{"compound": "double perovskite Sr2MgMoO6", "space_group": "I4/m", "system": "missing O atom, atomic position 4e: 0, 0, 0.26", "method": "r2SCAN with HSE06 band edges", "remark": "further charges may be stable", "number of unpaired electrons in the +2 charge state": 0.00, "number of unpaired electrons in the +1 charge state": 1}
{"compound": "FeNiSi", "space_group": "Pnma", "method": "r2SCAN + SOC", "μ_orb of Ni (spins ∥ b) [μB]": 0.004, "μ_orb of Ni (spins ∥ c) [μB]": 0.006}
{"compound": "Ag6Si2O7", "space_group": "P2/c", "method": "r2SCAN + SOC", "spin splitting ΔEVB [meV]": 0.00, "valence-band spin-splitting coefficient α [eV Å]": 0.00, "spin splitting ΔCB [meV]": 0.00, "coefficient α of the linear-in-k spin splitting in the conduction band [eV Å]": 0.00}
{"compound": "PdTe2", "space_group": "Pnnm", "method": "HSE06", "computed electronic band gap [eV]": 0.0, "experimental value": "PdTe2 (P-3m1): band gap 0 eV (a metal, no gap)"}
{"compound": "HfTi5Mo2Ga4", "space_group": "C2/m", "system": "+2.4% biaxial strain in the (001) plane, other dimensions held", "method": "PBEsol", "lowest ω_opt(Γ) (< 0 if imaginary) [cm^-1]": 81.00}
{"compound": "SrNi4In", "space_group": "F-43m", "method": "r2SCAN", "Sr magnetic moment [μB]": -0.03, "Ni magnetic moment [μB]": 0.26}
{"compound": "Sc2RhAu6", "space_group": "C2/m", "method": "r2SCAN", "absorptive part of the interband relative permittivity at 3 eV": 14, "absorptive part of the interband relative permittivity at 5 eV": 7.6}
{"compound": "AgCuGa2O4", "space_group": "P-6m2", "method": "HSE06 + SOC", "intrinsic Seebeck coefficient at 900 K [μV/K]": -567}